[r2SCAN+U] Ba2Mg2MnF10 [C2/m]: conduction-band density-of-states effective mass = 0.36 m₀, conduction band effective density of states N_c at room temperature = 5.4e+18 cm⁻³, energy of the next same-spin conduction band above the lowest conduction band = 1.34 eV, absolute energy difference between the majority- and minority-spin conduction band edges = 0.44 eV, effective mass of a hole (m*_h) = 34 m₀, valence-band density-of-states effective mass = 8.9 m₀
[r2SCAN+rVV10] Rb9NaCu2O6 [C2/m]: theoretical density = 4.04 g/cm³, crystal binding energy relative to isolated atoms = 3.02 eV/atom
[r2SCAN+rVV10] C₆H₃KN₈O₉ [P1̄, no. 2]: volume = 11.0 Å³/atom; vs measured: volume = 11.84 Å³/atom (293 K, diffraction)
[r2SCAN] Sc₂ZrPt₂ [P4/mbm, no. 127]: 3d-projected local density of states at the Fermi level per eV per scandium atom = 0.88, 4d-projected local density of states at the Fermi level per eV per zirconium atom = 1.46, 5d-projected local density of states at the Fermi level per eV per platinum atom = 0.18
[HSE06] Na3Fe(CO3)(PO4) [P21/m]: theoretical minimum direct energy gap = 4.04 eV
[HSE06] Sr(OH)Br·4H₂O [P1̄, no. 2]: theoretical minimum direct energy gap = 5.52 eV, theoretical SOC-corrected band gap = 5.46 eV
[MACE-MPA-0 (machine-learned potential)] VTiSi₄ [F222, no. 22], (001) biaxial strain, ε = +1.5%: strain energy per atom = 5.329 meV/atom, ⟨σ_∥⟩ (tension positive) = 4.096 GPa
[r2SCAN] Sc₆Ni₅Ge [Immm, no. 71]: N(E_F) = 0.67 per eV per atom
[r2SCAN with HSE06 band edges] crystalline Lu–Al₂O₃ interface (remark: a learned potential made the glass; doubtful): p-type SBH = 5.05 eV
[r2SCAN, of the electrons alone, at long wavelengths] CuBC₄N₄ [P4̄3m, no. 215]: RI = 1.773, n_max − n_min = 0.000
[HSE06 with spin–orbit coupling] BaIr₂B₂ [I4/mmm, no. 139], free holes: absolute Seebeck coefficient S(T = 900 K) at doping level N = 1e+18 cm⁻³ = 8 μV/K, absolute Seebeck coefficient S(T = 900 K) at doping level N = 1e+19 cm⁻³ = 8 μV/K, absolute Seebeck coefficient S(T = 900 K) at doping level N = 1e+20 cm⁻³ = 8 μV/K, absolute Seebeck coefficient S(T = 900 K) at doping level N = 1e+21 cm⁻³ = 8 μV/K
[r2SCAN+rVV10] TlSn₅Br₁₂ [C2/m, no. 12]: average partial charge on thallium by Bader partitioning = 0.68 e, average partial charge on tin by Bader partitioning = 1.23 e, average partial charge on bromine by Bader partitioning = -0.57 e
[r2SCAN with spin–orbit coupling] Fe₄CoSiB₂ [I4/mcm, no. 140]: MAE per unit volume = 0.19 MJ/m³, anisotropy energy E_ani = 0.018 meV per magnetic atom, magnetocrystalline anisotropy field μ₀H_A = 0.31 T, magnetic hardness parameter κ = 0.32, theoretical maximum energy product = 298 kJ/m³, spin magnetization = 1.53 T; vs measured: Fe4CoSiB2 (alloy, tetragonal Cr5B3 type, I4/mcm): saturation moment per atom = 0.905 μB (5 K, SQUID magnetometry)
[r2SCAN] Li2HfZrO2N2 [P4/mmm]: E(VB) − E(VB−1) = 0.00 eV
[r2SCAN+rVV10 with HSE06 band edges] rhombohedral Sb₂Te₃, Taᵢ defect, under the most favorable growth conditions for the defect: charge-state +3 formation energy (E_F at the VB maximum) = 2.04 eV, charge-state +2 formation energy (E_F at the VB maximum) = 2.12 eV
[r2SCAN] CeNi₂Sn₂ [P4/nmm, no. 129]: net magnetization = 0.00 μB per atom
[r2SCAN] TaMnCoAl [F4̄3m, no. 216]: electronic contribution to the dielectric constant = 31.5, lattice contribution to the static dielectric constant = 22.6, RI = 5.61, n_max − n_min = 0.000, reflectance R (hν < E_g) = 0.486, α_e = 11.1 Å³ per formula unit
[r2SCAN+U] MnSn2SbO8 [Cmmm]: electron mass parallel to the a-axis = 0.80 m₀, b-axis electron effective mass = 3.6 m₀, electron m* (∥ c) = 4.4 m₀
[HSE06+BSE] KAlSiO₄ [I4̄, no. 82], +3.6% biaxial strain parallel to (110), zero out-of-plane strain: lowest direct exciton binding energy = 1.107 eV, refractive index at λ = 589 nm from the Bethe–Salpeter equation = 1.576; vs measured: unstrained KAlSiO4 (kaliophilite): refractive index = 1.532 (at 589 nm)
[r2SCAN] Sc₇Pd₃H₅ [P6₃mc, no. 186]: ΔE_f = -0.62 eV/atom
[r2SCAN] Cu₂Zn [I4₁/amd, no. 141]: V_zz at the Zn nucleus = -0.89 ×10²¹ V/m², electric field gradient asymmetry η at the zinc nucleus = 0.12, magnitude of the Zn quadrupole coupling constant = 2.62 MHz, max. NQR freq. (Zn) = 0.785 MHz
[PET-OMat-S (machine-learned potential)] ZrSi₂C₃ [Imm2, no. 44]: frequency of the highest optical mode at Γ in the computed cell = 774.3 cm^-1
[r2SCAN+rVV10] BeSb₂ [C2/c, no. 15]: hydrostatic pressure coefficient of the energy gap = -21.4 meV/GPa, theoretical band gap volume deformation potential = 1.23 eV, theoretical V(∂E_g^dir/∂V) = 0.53 eV, bulk modulus B = 57.3 GPa
[r2SCAN] LuNpO₄ [R3̄m, no. 166]: net magnetization = 0.31 T